Simulation summary

Calculations on Sc3Ru3BP2 (P-62m) with r²SCAN yield an average Sc Bader charge of 1.61 e, an average Ru Bader charge of -0.53 e, an average B Bader charge of -0.49 e and an average P Bader charge of -1.38 e. With r2SCAN+rVV10, we obtain for SrGdCuTe3 (Cmcm) a magnitude of the Gd spin magnetic moment with spin-orbit coupling of 6.99 μB. Calculations on C$_{10}$H$_{24}$N$_2$O$_4$ (C2/m, monoclinic) with r2SCAN+rVV10 yield an effective electron mass in the b direction of 3.9 m0, an electron mass in a direction 2° away from the perpendicular to the b–c plane of 9.3 m0 and an electron effective mass m$_e$* at 2° from c of 12 m0. With rSCAN, we obtain for ZrZnCuIn (F-43m, cubic) an E$_f$ of -0.19 eV atom⁻¹. Experiment gives Pb8Fe3F24 (P-1) a volume of 14.61 Å³/atom (diffraction). Calculations on Pb$_8$Fe$_3$F$_{24}$ (P-1, triclinic) with r2SCAN+U yield an average volume per atom of 14.6 Å³ per atom. Calculations on an In$_4$GeSb$_2$Te(110) slab (I-42m, tetragonal) (outermost layer a half layer of Sb, subsurface In) with r2SCAN+rVV10 yield a surface energy γ of 0.82 J m⁻². With r2SCAN + SOC, we obtain for FeCo6 (I4/mmm) an anisotropy constant K of -0.28 MJ/m³, a magnetic anisotropy ΔE of -0.019 meV per magnetic atom and a spin magnetization μ₀M of 2.15 T. With GGA-PBEsol, we obtain for Zr$_4$Zn$_3$Al (P4/mmm, tetragonal) an average volume per atom of 18.0 Å³ per atom. Calculations on the Ag (111)–1L-MoSSe (Se side down) interface with r2SCAN+rVV10 yield a work of separation without relaxation of 0.681 J m⁻², an equilibrium interlayer distance d$_{eq}$ of 2.799 Å, a work function Φ of the contact of 4.581 eV and a sheet-induced vacuum level shift of 0.394 eV. Calculations on Fe$_7$Co (Fm-3m, cubic) with rVV10 yield a N(E) within ~0.2 eV of E$_F$ of 1.401 states/eV per atom, a spin polarization near the Fermi level of -52.78 % and a maximum site-projected spin moment of 2.569 μB. Calculations on Ba3Ni3As4 (Imm2) with r²SCAN yield an average volume per atom of 23.7 Å³ per atom. Calculations on YPSe4 (P-1) with vdW-DF-cx yield a theoretical electronic band gap of 0.95 eV. With vdW-DF2, we obtain for HfV$_2$S$_4$Se$_2$ (P-3m1, trigonal) an average volume per atom of 22.7 Å³ per atom. Calculations on CdMn$_2$TiO$_6$ (R3, rhombohedral) with r2SCAN+U yield an in-plane electron effective mass m*$_{ab}$ of 3.8 m0 and an effective mass of electrons along the crystallographic c axis of 2.7 m0. With r2SCAN+rVV10 with HSE06 band edges, we obtain for Cr incorporated on the Sc sublattice in ScPSe$_3$S (P-1, triclinic) a number of unpaired electrons (q = 0) of 3. Calculations on electrons in NaLiS (P4/nmm) with HSE06 + SOC yield a Seebeck coefficient (1e+18 cm⁻³ doping, 900 K) of -494 uV/K, a Seebeck coefficient (1e+19 cm⁻³ doping, 900 K) of -299 uV/K and a Seebeck coefficient (1e+20 cm⁻³ doping, 900 K) of -128 uV/K. Calculations on LiFeF6 (R-3) (+5.4% shear strain between [0001] and [11-20]) with PET-OMat-S (machine-learned potential) (remark: without LO-TO splitting) yield a highest-frequency Γ mode without LO–TO splitting of 615 cm⁻¹. Calculations on La$_6$CS$_5$ (C2/m, monoclinic) with r²SCAN yield an electronic DOS at the Fermi energy of 0.42 per eV per atom. Calculations on W$_3$Se$_2$Te$_4$ (P-6m2, hexagonal) with optB86b-vdW yield a theoretical electronic band gap of 0.44 eV. Calculations on NdGa$_6$ (P4/nbm, tetragonal) with r2SCAN+rVV10 yield a volumetric mass density of 6.90 g/cm^3, a decomposition energy ΔE$_d$ (compound minus competing phases) of -27 meV atom⁻¹ and a density of states at the Fermi level of 0.12 per eV per atom. With r²SCAN, we obtain for Ba$_5$AgAu$_4$ (P4/mmm, tetragonal) a Ba 5d partial density of states at the Fermi level per eV per Ba atom of 1.14, an Ag 4d partial density of states at the Fermi level per eV per Ag atom of 0.037 and an Au 5d partial density of states at the Fermi level per eV per Au atom of 0.057. Calculations on Ba$_2$Au$_4$AlSi$_3$ (P-4m2, tetragonal) with r²SCAN yield an elastic shear modulus of 41.6 GPa, a modulus of elasticity in tension of 107 GPa, a Poisson's coefficient ν of 0.28, a volumetric mass density of 9.06 g/cm^3, a bulk modulus of 81.2 GPa and an A^U of 0.50. With r²SCAN, we obtain for Ni$_9$CuGa$_2$ (P4/mmm, tetragonal) a volume dependence of the magnetic moment, ∂ln m/∂ln V of 1.05 and a bulk modulus of 203 GPa. Measurements on PbO (phase not stated) find a thermal conductivity of 2.77 W/(m K) (ceramic, 311 K, bulk density 7.98 g/cm3, not fully dense). With r2SCAN+rVV10, we obtain for PbO (Pmn2$_1$, orthorhombic) (at 300 K) a lattice thermal conductivity (k$_L$) of 4.1 W/m-K, an isotope-pure lattice thermal conductivity (LTC) of 4.1 W/m-K, a lattice contribution to the thermal conductivity with 100 nm grains of 3.3 W/m-K, a lattice contribution to the thermal diffusivity of 2.1 mm²/s, a volumetric heat capacity at constant volume of 1.98 MJ/(m³ K) and a heat-capacity-weighted anharmonic linewidth (% of frequency) of 6.0. Calculations on Rh$_4$IrPt$_5$ (P-1, triclinic) with r²SCAN yield an average Rh Bader charge of 0.19 e, an average Ir Bader charge of 0.03 e and an average Pt Bader charge of -0.16 e. With r2SCAN+U, we obtain for Mg30ZnFeO32 (P4/mmm) (at 600 K) a third- to second-order force ratio F$_3$/F$_2$ in percent at classical thermal displacements of 18 and a percentage share of four-phonon interactions in the scattering of heat-conducting phonons of 8. With SevenNet-0 (machine-learned potential), we obtain for Ta$_2$Ni$_3$Zn (P6$_3$/mmc, hexagonal) (remark: without LO-TO splitting) a highest-frequency Γ mode without LO–TO splitting of 349 cm⁻¹. Calculations on C on Al's site in alpha-Al2O3 (R-3c) with r²SCAN (remark: the host may rearrange around C_Al(-3)) yield a transition level ε(-/3-) measured from the VBM of 5.21 eV. Calculations on CaPtGe (P21/c) with r²SCAN yield a closest Pt–Ge contact distance of 2.42 Å and a closest Ca–Pt contact distance of 2.98 Å. With r²SCAN, we obtain for Ca$_3$Au$_9$Zn$_2$ (Immm, orthorhombic) an avg. Im ε$_{inter}$ for λ from 800 to 2500 nm of 36. With linear response in r2SCAN, we obtain for Pd$_4$Ga$_3$Ge (R3, rhombohedral) a λ of 0.24. With r²SCAN, we obtain for YPtP (P-6m2, hexagonal) an unscreened intraband plasma energy of 4.23 eV, a minimum principal-axis bare plasma energy ħω_p,min of 4.15 eV, a fraction of incident sunlight absorbed by an opaque specimen of 54 %, a daylight transmittance of a 10 nm film of 39 % and an avg. Im ε$_{inter}$ for λ from 800 to 2500 nm of 13.